| compound | space group | case | method | remark | result | experimental value |
|---|---|---|---|---|---|---|
| nitrosyl bromide | Cm | - | HSE06+D3 | - | volume 21 Å³/atom | - |
| NiBeS2 | P42/mmc | - | r²SCAN+rVV10 | - | heat of formation -0.8 eV per atom | - |
| Sc3Hg3CN | P3m1 | - | r²SCAN+rVV10 | - | density 9.21 g cm⁻³; signed distance to the hull of all other phases (positive above) -8 meV atom⁻¹; atomization energy per atom 4.32 eV per atom; density of states at the Fermi energy 0.53 per eV per atom | - |
| GaTl2LiF6 | R-3m | - | HSE06 hybrid DFT | - | calculated minimum direct band gap 6.03 eV | - |
| H3OGeCl3 | R3 | - | r²SCAN+D4 | - | heat of formation -0.9 eV per atom | - |
| ThO | Fm-3m | - | r2SCAN meta-GGA | - | net spin moment 0.0 Bohr magnetons per atom | - |
| Ti2Ni2Sn | P4/mbm | - | r2SCAN meta-GGA | - | rigidity modulus 73 GPa; modulus of elasticity 189 GPa | - |
| Sr2BN2Cl | Pnma | - | r²SCAN+rVV10 | - | heat of formation -1.8 eV per atom | - |
| Ir4La3Si3 | Cmcm | - | DFT (PBE) | - | volume 21 Å³/atom | - |
| In2Ni3S2 shandite | - | - | DFT (PBEsol) | - | phonon-induced electrical resistivity parallel to the basal plane at 300 K 27.32 μΩ·cm; e-ph resistivity at 300 K (I ∥ c) 51.20 μΩ·cm; electron-phonon coupling constant λ 0.262; conduction-electron mean free path at 300 K 6.851 nm | - |
| RuO2 | P42/mnm | - | MACE-MPA-0 (machine-learned potential) | - | volume 11 Å³/atom | volume = 10.45 Å³/atom (diffraction) |
| InCu2TlTe4 | I-4 | - | r2SCAN meta-GGA | - | volume 31 Å³/atom | - |
| Pb2RbF5 | I4/mcm | - | r2SCAN meta-GGA | - | density 6.48 g cm⁻³; signed distance to the hull of all other phases (positive above) 56 meV atom⁻¹; atomization energy per atom 3.94 eV per atom | - |
| TaRh2B2 | Imm2 | - | r2SCAN meta-GGA | - | density 12.06 g cm⁻³; signed distance to the hull of all other phases (positive above) 19 meV atom⁻¹; atomization energy per atom 6.85 eV per atom; density of states at the Fermi energy 0.36 per eV per atom | - |
| Nb3TiP8 | Pm | - | r2SCAN meta-GGA | - | density 5.00 g cm⁻³; signed distance to the hull of all other phases (positive above) 47 meV atom⁻¹; atomization energy per atom 5.01 eV per atom; density of states at the Fermi energy 0.27 per eV per atom | - |
| ZnBaRaN2 | P4/mmm | - | r²SCAN+rVV10 | - | net spin moment 0.0 Bohr magnetons per atom | - |
| Cs3I3O7 | P1 | - | r²SCAN+rVV10 | - | density 5.04 g cm⁻³; signed distance to the hull of all other phases (positive above) 87 meV atom⁻¹; atomization energy per atom 3.13 eV per atom | - |
| Ga5CoU | P4/mmm | - | r2SCAN meta-GGA | - | net spin moment 0.0 Bohr magnetons per atom | - |
| rock salt titanium(IV) carbide | - | - | DFT (PBEsol) | - | volume 10 Å³/atom | volume = 10.13 Å³/atom (diffraction) |
| Cr3Si-type OsNb3 | - | - | DFT (PBEsol) | - | volume 17 Å³/atom | volume = 16.93 Å³/atom (diffraction) |
| Ba3N | P63/mcm | - | DFT-LDA | - | heat of formation -0.5 eV per atom | - |
| Al2AgTi | R3m | - | PET-OMat-S (machine-learned potential) | - | lowest zone-centre optic mode frequency (negative when imaginary) 70.32 cm^-1 | - |
| In2Cu | P-3m1 | - | SevenNet-0 (machine-learned potential) | doubtful: it relaxed to a cell whose proportions differ from the given one's by over 8% | volume 21 Å³/atom | - |
| B2 ruthenium monoaluminide | Pm-3m | under uniaxial strain of +1.6% in the [110] direction | revPBE | - | volume 14 Å³/atom | unstrained RuAl (Pm-3m): volume = 13.39 Å³/atom (diffraction) |